Computed values

DFT (LDA) predicts that ZrGaAl2 in I4/mmm has an atomic volume of 17 Å³/atom.
r2SCAN+rVV10 gives HgGa2Te3Se in P1 an atomic volume of 30 Å³/atom.
DFT-r2SCAN gives FrTl2NbS4 in I-42m (-1.6% uniaxial strain along [110]) an average transverse strain of 0.751 %.
a Pourbaix diagram (r2SCAN+D3, with tabulated energies of ions and oxides) predicts that cubic AlSb (pH: 7) has an energy above the Pourbaix hull at pH = 7 and E = 1.23 V of 6.35 eV/atom, an atomic fraction lost to dissolution or gas evolution at pH 7 and 1.23 V (excluding O and H) of 0.00 % and a volume of oxygen-bearing solid decomposition products relative to the original volume at 1.23 V and pH 7 of 1.0.
DFT-r2SCAN gives MgCo6AsP3 in Amm2 a plasma frequency ωp of 2.30 eV, a root mean square (RMS) electron velocity on the Fermi surface of 2.41 ×10⁵ m/s, a ρ·λ of 25.2 ×10⁻¹⁶ Ω m², a minimum unscreened plasma frequency of 1.96 eV, a largest principal value of ωp of 2.75 eV and a resistivity scaling figure of merit ρλ for the best axis of 17.0 ×10⁻¹⁶ Ω m².
DFT (LDA) gives YSc3In2N6 in P3m1 (under biaxial strain of +1.5% in the (10-10) plane) a computed minimum vertical band gap of 0.801 eV.
r2SCAN+U shifted to the HSE06 gap predicts that PrCrTeO6 in P-31c has a static refractive index n(0) of 1.93, an optical dielectric constant of 3.72, a n at 589 nm of 1.96, a long-wavelength Δn of 0.058, a Δn at 589 nm of 0.065 and a Vd of 39.
DFT-PBEsol predicts that RhAsSe in P213 has a minimum optical phonon frequency ω_min at the Γ point (imaginary modes negative) of 123.0 1/cm, an average high-frequency dielectric constant of 21.12, a direction-averaged n(0) of 4.596 and an optical anisotropy Δn (ne − no) of 0.000.